Calculated properties

BiIn4Se8Sn (R3m)
functional: r²SCAN+rVV10
unscreened Drude plasma frequency ħω_p: 2.41 eV
minimum unscreened ħω_p over polarizations: 2.18 eV
first (lowest) plasmon energy: 14.78 eV
solar absorptivity of the opaque material: 70 %
visible light transmittance of a 10 nm film: 59 %
width of the photon-energy range with hyperbolic dispersion: 0.00 eV

AlZr (P4/mmm)
functional: r2SCAN meta-GGA
mean net atomic charge of Zr from Bader analysis: 0.77 e
mean net atomic charge of Al from Bader analysis: -0.77 e

K3Ni2Cl7 (I4/mmm)
functional: HSE06 hybrid DFT
calculated electronic band gap: 3.85 eV

lanthanum monosilicate (La2SiO5) (C2/c), N at the O position (N(O)), 8f (0.2, 0.44, 0.43)
functional: HSE06 hybrid DFT
(1+/0) defect level above the top of the valence band: 1.10 eV
donor ionization energy (1+/0): 4.46 eV
acceptor ionization energy (0/1-): 2.22 eV
(0/1-) defect level below the bottom of the conduction band: 3.35 eV

CsRbSc2O4 (Pc), (101) surface
functional: r²SCAN+rVV10
γ_surf: 0.96 J/m^2

Cu2S2SiTe2Zn (C2), (110) face, terminated by half a plane of Zn, with Te beneath, from the bulk band edges
functional: r2SCAN meta-GGA
surface ionisation energy: 4.50 eV

hexagonal close-packed europium
functional: r2SCAN meta-GGA
unscreened Drude plasma frequency ħω_p: 1.66 eV
minimum unscreened ħω_p over polarizations: 1.25 eV
first (lowest) plasmon energy: 4.87 eV
transparency window width above the plasmon energy: 0.00 eV
quasi-static Q_LSPR (−ε1/ε2) at 633 nm: 0.12
solar absorptivity of the opaque material: 48 %

1L MoS2 supported on Ag (100)
functional: r²SCAN+rVV10 with HSE06 band edges
remark: this method failed a lab check: a barrier's change between two contacts, against spectra
ΦBn: 0.412 eV
ΦBp: 1.666 eV

glassy (Al2O3)0.68(La2O3)0.32
functional: r²SCAN+rVV10
remark: a learned potential made the glass
Cahill–Pohl κ_min at 300 K: 0.98 W m⁻¹ K⁻¹
high-temperature limit of the Cahill-Pohl minimum thermal conductivity: 1.1 W m⁻¹ K⁻¹
longitudinal elastic wave speed: 5.52 km s⁻¹
transverse sound velocity: 2.87 km s⁻¹

Ca3Be2TiSi2As6O20 (P-3c1)
functional: r2SCAN meta-GGA
electron effective mass for density of states calculations: 23 m_0
conduction band effective density of states Nc at 300 K: 2.8e+21 cm^-3
energy separation between the two lowest conduction bands: 0.00 eV
effective hole mass: 2.1 m_0
m*_DOS,h: 4.4 m_0
valence-band effective DOS at 300 K: 2.3e+20 cm^-3

Ag4Al3 (I4mm), -1.2% biaxial strain in the (001) plane
functional: r2SCAN meta-GGA
remark: doubtful
density of states N(E) averaged over approximately EF ± 0.2 eV: 0.362 states/eV per atom

suolunite (Ca2Si2O5(OH)2·H2O) (Fdd2), at T = 300 K
functional: r2SCAN meta-GGA
median group velocity vg of the heat carriers: 3.3 km s⁻¹

AlCaO6PbTa (R3)
functional: HSE06 hybrid DFT
calculated smallest direct gap: 4.74 eV
calculated band gap in the presence of spin-orbit coupling: 4.18 eV

glassy (SnO2)0.8(ZnO)0.147(In2O3)0.053
functional: r²SCAN with HSE06's shift
remark: a learned potential made the glass
optical constant n at 633 nm: 2.105

ordered PbS0.5Se0.5 (I4_1/amd), under 3 GPa
functional: DSH
calculated Eg (direct): 0.330 eV
measured: PbS0.5Se0.5 (alloy, Fm-3m) at ambient pressure: band gap = 0.33 eV (300 K)

B4MgMn (Cmmm)
functional: r2SCAN meta-GGA
shear modulus of elasticity: 169 GPa
E-modulus: 392 GPa
negative ratio of transverse to axial strain: 0.16
D_calc: 3.90 g/cc
bulk modulus under hydrostatic loading: 192 GPa
A^U: 0.21